Calculated properties

## Bi2NiF8 (C2/m)
r²SCAN+U+rVV10 results
compression modulus: 62 GPa

## SiGe (P-4m2), neutral vacant Ge site (next to 2 Ge and 2 Si), 64 atoms/cell
PBEsol results
calculated electronic gap between occupied and empty levels: 0.000 eV

## HfTi2N2 (Immm)
r2SCAN results
driving force (−ΔE) for reaction with solid copper: 0.09 eV per Cu atom
first-stage gravimetric Cu uptake capacity: 49.1 %

## monoclinic K2TeBr6 (P2_1/c)
r²SCAN+rVV10 results
vibrational contribution to the free energy at 50 K: 16 meV per atom
vibrational contribution to the free energy at 100 K: 7 meV per atom
vibrational contribution to the free energy at 200 K: -26 meV per atom
vibrational contribution to the free energy at 298 K: -71 meV per atom
vibrational contribution to the free energy at 600 K: -253 meV per atom
vibrational contribution to the free energy at 1000 K: -554 meV per atom

## LiCu3MnSe4 (P-43m)
HSE06 results
calculated band gap in one spin channel: 3.14 eV

## Rb2PdI2Br4 (I4/mmm)
r²SCAN+rVV10 shifted to the HSE06 gap results
refractive index perpendicular to the c axis at 589 nm: 2.63
index of refraction for c-polarized light (589 nm): 1.54

## Ca2Ir3PdSn4 (P-4m2)
r2SCAN results
real part of the dielectric constant at a wavelength of 633 nm: -7.6
imaginary part of the dielectric constant at a wavelength of 633 nm: 10

## SrIrIn2 (Cmcm)
r2SCAN results
absorptive part of the interband relative permittivity at 3 eV: 10
absorptive part of the interband relative permittivity at 5 eV: 4.8

## Ge3Te2Se(10-12) slab (P-3m1)
r²SCAN+rVV10 results
E_surf: 0.3 J m⁻²

## skutterudite ThOs4As12, hole carriers
HSE06 + SOC results
max. power factor/τ (T = 300 K): 2.7 ×10¹⁰ W/(m K² s)
max. power factor/τ (T = 600 K): 9.3 ×10¹⁰ W/(m K² s)
max. power factor/τ (T = 900 K): 18 ×10¹⁰ W/(m K² s)

## Ti7TaC8 (Fm-3m)
PBEsol + SOC results
Drude plasma frequency: 4.3 eV
⟨v_F²⟩^(1/2): 0.61 ×10⁶ m/s
density of states at the Fermi level for both spins: 0.19 per eV per atom
EPC constant λ: 0.29
λ_tr: 0.33
phonon energy at which the cumulative transport electron-phonon coupling reaches half its total: 66 meV

## cubic CsF(100)/cubic GaN(110) interface
r²SCAN+rVV10 results
work of separation: 0.509 J m⁻²
minimum distance across the interface d_min: 1.87 Å
interface dipole (ID): -1.38 eV

## PbVO3Cl (Pnma)
PBE0 results
calculated energy gap: 4.2 eV
experiment: band gap 2.25 eV (powder, diffuse reflectance)

## La3Co4P4 (Immm)
r2SCAN results
N_5d(E_F) of La in states/(eV·La atom): 0.56
N_4f(E_F) of La in states/(eV·La atom): 0.088
N_3d(E_F) of Co in states/(eV·Co atom): 1.05
N_3p(E_F) of P in states/(eV·P atom): 0.30

## NiCuSn2 (P-3m1), In dopant on a Sn site, substituted fraction x = 1/18
r²SCAN+SOC results
electronic DOS in a window of about ±0.4 eV centered on the Fermi energy: 0.391 states/eV per atom

## Mn2CoPo (P4/nmm)
r2SCAN results
crystal density: 7.61 g/cc
atomization energy per atom: 3.47 eV atom⁻¹
D(E_F): 0.39 per eV per atom

## Mo15N16 (Cm)
HSE06 results
calculated energy gap: 0.0 eV

## Pt2Te(0001) slab (P-3m1)
r²SCAN+D4 results
workfunction: 4.3 eV

## C2H6TeSBr4 (P-1)
r²SCAN+rVV10 results
ΔE_hull: 2 meV per atom
atomization energy per atom: 3.20 eV atom⁻¹
crystal density: 3.30 g/cc
ΔH_f (incl. SOC): -0.276 eV atom⁻¹

## KNa2PbF8 (P2/m)
r2SCAN results
main component V_zz of the EFG tensor at K: -2.07 ×10²¹ V/m²
potassium electric field gradient (EFG) asymmetry parameter: 0.19
magnitude of the K quadrupole coupling constant: 3.01 MHz
highest-frequency K NQR line: 1.52 MHz
main component V_zz of the EFG tensor at Na: 1.18 ×10²¹ V/m²
sodium electric field gradient (EFG) asymmetry parameter: 0.08

## BaMg2PdGa (P4/mmm)
r2SCAN results
CIELAB lightness: 77
a*: -3
b*: -4
C*: 5

## Sr2PtGa3 (Pmm2)
r2SCAN results
N_4d(E_F) of Sr in states/(eV·Sr atom): 0.38
N_5d(E_F) of Pt in states/(eV·Pt atom): 0.27
N_4s(E_F) of Ga in states/(eV·Ga atom): 0.040
N_4p(E_F) of Ga in states/(eV·Ga atom): 0.62

## orthorhombic CuGeO3 (Pmma), (001) biaxial strain, ε = -0.5%
HSE06+D3(BJ) results
remark: not the ground state
net magnetic moment μ: 0.2 μB/atom

## ZnAl4O7 (C2/c)
r2SCAN results
bulk/shear modulus ratio: 2.84
longitudinal acoustic velocity: 7.85 km/s
v_t: 3.84 km/s
mean sound velocity v_m: 4.32 km/s
θ_Debye: 572 K
amorphous limit of the lattice thermal conductivity: 1.7 W/(m K)

## GaAl2P3 (I-4m2), ε_[001] = +1.2%, uniaxial
PBEsol results
total energy per atom referenced to zero strain: 0.780 meV per atom
axial stress under uniaxial loading (tensile positive): 1.077 GPa

## cubic Laves phase HfFe2
HSE06 results
elastic stiffness coefficient c44: 99.32 GPa
highest spin magnetic moment among all atomic sites: 2.890 Bohr magnetons
Poisson's ratio (Hill): 0.232
aggregate compressional wave velocity V_P: 5.063 km/s
S-wave velocity of the polycrystalline material: 2.991 km/s
θ_D^el: 398.0 K

## Tm6Zn23 (Fm-3m)
r2SCAN results
average second-order on-site IFC of Tm atoms: 103 N/m
average second-order on-site IFC of Zn atoms: 85 N/m

## UIr2Si2 (I4/mmm)
r2SCAN results
number of electrons in occupied 6d states per U atom: 2.8
centroid of the occupied U 6d PDOS (E_F = 0): -3.71 eV
number of electrons in occupied 5f states per U atom: 2.9
centroid of the occupied U 5f PDOS (E_F = 0): -0.98 eV
number of electrons in occupied 5d states per Ir atom: 8.0
centroid of the occupied Ir 5d PDOS (E_F = 0): -4.03 eV

## C19H16ClNO2 (P-1)
r²SCAN+rVV10 shifted to the HSE06 gap results
optical absorption edge at 1 μm⁻¹ (direct transitions only): 3.78 eV
calculated excess of the optical onset over the energy gap: 0.04 eV
optical absorption edge at 10 μm⁻¹ (direct transitions only): 3.86 eV
coefficient of direct absorption for 589 nm light: 0.00 per μm
η_max of an ideal 0.5 μm thick solar cell (direct transitions only): 0.3 %

## CuFeF6 (R-3)
r²SCAN+U results
main component V_zz of the EFG tensor at F: 16.6 ×10²¹ V/m²
fluorine electric field gradient (EFG) asymmetry parameter: 0.20

## HfPt9Al2 (P4/mmm)
r2SCAN results
remark: metallic, and in good metals electrons carry most of the heat
bulk/shear modulus ratio: 2.53
longitudinal acoustic velocity: 4.56 km/s
v_t: 2.32 km/s
mean sound velocity v_m: 2.60 km/s
θ_Debye: 313 K
amorphous limit of the lattice thermal conductivity: 0.84 W/(m K)

## Hf3Rh4 (R-3)
r2SCAN results
DOS at E_F with SOC: 0.59 per eV per atom
cohesive energy per atom with spin-orbit coupling (SOC): 6.52 eV atom⁻¹